Within DFT-HSE06, gamma-Si3N4 [Fd-3m] is found to have an E_form of -1.05 eV per atom. Experimentally, it has a formation enthalpy of -776 kJ/mol, or -1.149 eV/atom (powder, oxide melt drop solution calorimetry).

Within r2SCAN+rVV10, C19H18O3 [Cc] is found to have an E_form of -0.14 eV per atom.

BaCdZnAs2 [P4/nmm] was studied in HSE06+D3, where its E_form equals -0.77 eV per atom.

LaRu4P12 [Im-3] was studied in rVV10, where its E_form equals -0.63 eV per atom.